DFT results

C2 Fe1 Hf2 (I4/mmm) by r2SCAN → crystal density 11.27 g/cc, formation energy with respect to competing phases 144 meV per atom, cohesion energy 7.25 eV per atom, electronic density of states at the Fermi level N(EF) 0.31 per eV per atom
Ba1 Co1 Fe1 O8 P2 (R3) by CHGNet 0.3.0 (machine-learned potential) → volume per atom 13 Å³ per atom
Hg2 Mo2 O7 (P2/c) by r2SCAN → me* 2.40 m_e
Cu2 Mg1 Y1 (P4/mmm) by HSE06 (remark: doubtful: it includes the strain energy of another functional's geometry) → E_f -0.1 eV per atom
Mn2 Nb1 S6 (C2/m) by r2SCAN (remark: the magnetic order is undecided) → maximum atomic magnetic moment μ_max 2.80 μB, saturation magnetization 0.34 T, spin polarization ratio at the Fermi energy (absolute value) 75 %, energy of the lowest non-ferromagnetic order relative to the ferromagnetic state 1 meV per magnetic atom
CdMg3S3Se (Amm2) by PET-MAD-S 1.6 (machine-learned potential) (remark: without LO-TO splitting) → highest Γ-point phonon frequency 335 cm-1
Cu2 Gd1 Lu1 O2 S2 (P4mm) by r2SCAN → total magnetic moment per atom 0.0 Bohr magnetons per atom
gamma-FeO(OH) (Cmc2₁) by r2SCAN+U+rVV10 → formation energy relative to the convex hull 31 meV per atom, crystal density 4.01 g/cc [expt.: density = 3.96 g/cm³ (lepidocrocite, γ, calculated from X-ray cell)]
Ir1 Ni1 Ta1 Zn1 (F4̄3m) by r2SCAN → Im ε_inter at ħω = 0.5 eV 87, Im ε_inter at ħω = 0.75 eV 90, Im ε_inter at ħω = 1 eV 45, Im ε_inter at ħω = 1.25 eV 13, Im ε_inter at ħω = 1.5 eV 13, Im ε_inter at ħω = 2 eV 22
tetragonal MgF₂, initial structure: rutile by r2SCAN → calculated bandgap energy 8.1 eV [expt.: band gap = 12.4 eV (reflectance)]
Au1 In1 Ni1 (Imma), ε = +3% along [010], all other strain components zero by r2SCAN → lowest zone-center optical phonon frequency (negative if imaginary) 21.82 cm-1
In1 Li1 O8 Rh4 (F4̄3m) by r2SCAN → peak electromechanical coupling k² of the shear thickness mode 1.1 %, maximum clamped-film piezoelectric constant e31,f 0.29 C m⁻², maximum harvesting FOM (e31,f)²/(ε_0ε_r) 0.89 GPa
Li1 Mn1 Se2 (P3̄m1) by r2SCAN (remark: the magnetic order is undecided) → maximum atomic magnetic moment μ_max 3.97 μB, saturation magnetization 0.61 T, spin polarization ratio at the Fermi energy (absolute value) 100 %, energy of the lowest non-ferromagnetic order relative to the ferromagnetic state 0.0 meV per magnetic atom
Ni9 Si2 W1 (P4/mmm) by r2SCAN → C_abs/V of a small sphere in water (400–700 nm) 12 μm²/μm³, C_abs/V of a small sphere in water (700–1350 nm) 2.8 μm²/μm³
β-Sn (I41/amd) by PBEsol + SOC → superconducting transition temperature for μ* = 0.10 3.7 K, superconducting transition temperature for μ* = 0.16 2.1 K
Al1 Fe14 Sn1 (Cmmm), ε_biax = -1% in the (010) plane by PBEsol → DOS within ~0.4 eV of EF 0.963 states/eV per atom, electron spin polarization in an energy window around EF 0.69 %, largest single-site spin moment (m_max) 2.340 μB, ΔE vs. the undeformed cell 2.744 meV per atom, ⟨σ∥⟩ (tension positive) -3.506 GPa
3R-WS2 (R3m), Cl on S's site, site 3a at 0 0 0.42, in the growth that favours it most by r2SCAN+rVV10 with HSE06 band edges → formation energy with the Fermi level at midgap 1.26 eV
ordered Hf₀.₅Zr₀.₅B₂ (P6/mmm) by MACE-MPA-0 (machine-learned potential) → volume per atom 10 Å³ per atom
Ti6W5Rh (Immm) by r2SCAN → crystal density 11.54 g/cc, mean nearest-neighbour distance 2.695 Å, a 4.469 Å, lattice parameter b 6.345 Å, c-axis length 13.28 Å, average of the 8 shortest interatomic distances from the Rh site 2.714 Å
Bi3 Ca7 O2 (Cmmm) by r2SCAN+rVV10 → calculated bandgap energy 0.0 eV
ordered SnSe₀.₅S₁.₅ (R3̄m) by r2SCAN+rVV10 → Pugh ratio (K/G) 1.60, longitudinal wave speed cL 3.62 km/s, S-wave velocity VS 2.11 km/s, average sound velocity 2.34 km/s, ΘD 241 K, minimum lattice contribution to the thermal conductivity 0.52 W/m-K
C₁₅H₈F₂O (Pmn2₁) by r2SCAN+rVV10 shifted to the HSE06 gap → index of refraction for a-polarized light (589 nm) 2.20, n (E ∥ b, λ = 589 nm) 1.58, n (E ∥ c, λ = 589 nm) 1.85
Ba2 Cs1 Nb3 O10 (P4/mmm), n-type conduction by r2SCAN + SOC → S (600 K, doping 1e+18 cm⁻³) -492 μV/K, S (600 K, doping 1e+19 cm⁻³) -294 μV/K, S (600 K, doping 1e+20 cm⁻³) -103 μV/K
orthorhombic CdP₂, point defect Al_{Cd}, on 1 of 8 sublattice sites by PET-OMAD-S (machine-learned potential) → substitution energy E_sub -0.1 eV